Simulation summary

Formula	Symmetry	System	Theory	Remark	Result	expt.
Cu3W	#123	-	r2SCAN	-	density of states within about 0.2 eV of the Fermi energy 0.522 states/eV per atom; mean magnitude of the group velocity on the Fermi surface 5.174 10⁵ m/s	-
BaPtAgSb2	P4/nmm	-	r²SCAN+rVV10	-	occupation n_5s per Sb atom 1.7; occupied Sb 5s band center relative to the Fermi level -9.51 eV; occupation n_5p per Sb atom 3.9; occupied Sb 5p band center relative to the Fermi level -3.13 eV	-
La10Ga3Te3	P-62m	-	r2SCAN	-	net magnetization 0.21 μ_B/atom	-
B2O5SrZn	#5	temp. 600 K	r2SCAN	-	κ_L,a 2.2 W/m-K; κ_ph ∥ b 1.6 W/m-K; lattice thermal conductivity along [001] 1.2 W/m-K	-
SrScPO	Pmc21	Cl substituting for O, 1 in 8	optB88-vdW	doubtful: it includes the strain energy of another functional's geometry	ΔE_sub 3.56 eV	-
Ga2Te5	#87	+3% [100] uniaxial strain, lateral dimensions fixed	GW (G0W0@HSE06)	-	theoretical direct band gap 2.037 eV	Ga2Te5 (I4/m): smallest direct gap 1.36 eV (film, optical absorption corrected for scattering)
Ga3AlP3Sb	R3m	-	HISS	doubtful	m_e* 0.38 m_0	-
Mo3S4	R-3	-	r2SCAN	-	plasma frequency 1.67 eV; rms electron group velocity at E_F 1.88 ×10⁵ m/s; interconnect figure of merit ρλ 36.9 ×10⁻¹⁶ Ω m²; plasma frequency along the direction where it is lowest 1.63 eV; largest intraband plasma frequency 1.69 eV; ρλ along the most favorable axis 33.5 ×10⁻¹⁶ Ω m²	-
CsCu3O2	#164	electron carriers	HSE06 with spin–orbit coupling	-	(S²σ/τ)_max at T = 300 K 16 ×10¹⁰ W/(m K² s); (S²σ/τ)_max at T = 600 K 45 ×10¹⁰ W/(m K² s); (S²σ/τ)_max at T = 900 K 70 ×10¹⁰ W/(m K² s)	-
BaCoLaO4	#19	-	r²SCAN+U shifted to the HSE06 gap	-	energy at which direct absorption first reaches 1 per micrometre 3.22 eV; theoretical absorption onset relative to the band gap 0.05 eV; energy at which direct absorption first reaches 10 per micrometre 3.90 eV; direct optical absorption coefficient α at λ = 589 nm 0.00 per μm; theoretical maximum power conversion efficiency of a 0.5 μm thick solar cell from direct absorption 2.6 %	-
NaFe2Mo3O12	P-1	-	r²SCAN+U	Some of its fitted couplings may be false, so none of these values can be relied on	Neel temperature 17 K; MFA critical temperature T_c 32 K; Weiss constant θ -12 K; energy span of the magnon dispersion 4.9 meV; largest spin-wave velocity 1.2 km/s; slowest spin-wave velocity v_sw 0.44 km/s	-
LaAu2Ge2	I4/mmm	-	r2SCAN	-	lowest zone-center optical phonon frequency (negative if imaginary) 15.46 cm⁻¹	-
AlCoRuZr	#216	-	PBEsol+SOC	-	density of states within about 0.2 eV of the Fermi energy 0.164 states/eV per atom	-
K3LaF6	Ia-3	-	HSE06	-	theoretical min. direct gap 8.10 eV	-
AlAu4Mg2Y	#166	-	r2SCAN	-	CIE L* 85; CIELAB a* 2; CIE b* -1; chroma C* 2	-
LaCd(111) on top of CaCO3(10-14)	-	-	r²SCAN+rVV10 with HSE06 band edges	this method failed a lab check: a barrier's change between two metals on one substrate	n-SBH 1.96 eV; p-SBH 5.17 eV	-
orthorhombic MoO3	-	Ta-on-Mo substitution, Δμ from equilibrium with the host's decomposition products	r²SCAN+rVV10 with HSE06 band edges	further charges may be stable	energy of defect formation with the Fermi level at the gap centre 2.01 eV	-
Ag3Pt(311) surface	#221	3.6 Å slab	optB88-vdW	doubtful	density of states within about 0.2 eV of the Fermi energy 0.356 states/eV per atom	-
CuAuSe4	P21/m	Cl on Se's site, site 2e at 0.65 0.25 0.07	DD-RSH-CAM	further charges may be stable	(+/0) defect level above the top of the valence band 0.38 eV; donor ionization energy (+/0) 0.02 eV	-
elpasolite CrF6NaRb2	-	-	HSE06	-	max abs(m) in Cr atomic spheres 2.44 μ_B	-
Bi3LaSe6	#11	Bi on the Se site, site multiplicity 2, Wyckoff letter e, coordinates 0.57 0.25 0.4	HSE06	-	(+/0) defect level above the top of the valence band 0.15 eV; donor ionization energy (+/0) 1.42 eV; acceptor ionization energy (0/-) 0.41 eV; (0/-) defect level below the bottom of the conduction band 1.16 eV	-
AlBiSe	#11	-	HSE06+D3	-	cell volume per atom 30.4 Å3/atom	-
Au2NiO6Tl	#15	-	r²SCAN+U shifted to the HSE06 gap	-	static refractive index n(0) 2.82; high-frequency dielectric constant 7.93; RI at 589 nm 3.33; long-wavelength birefringence 0.626; birefringence (λ = 589 nm) 0.919; energy at which direct absorption first reaches 1 per micrometre 1.86 eV	-
Fe2Ir3(105) surface	#139	-	r2SCAN	-	electron work function 5.16 eV	-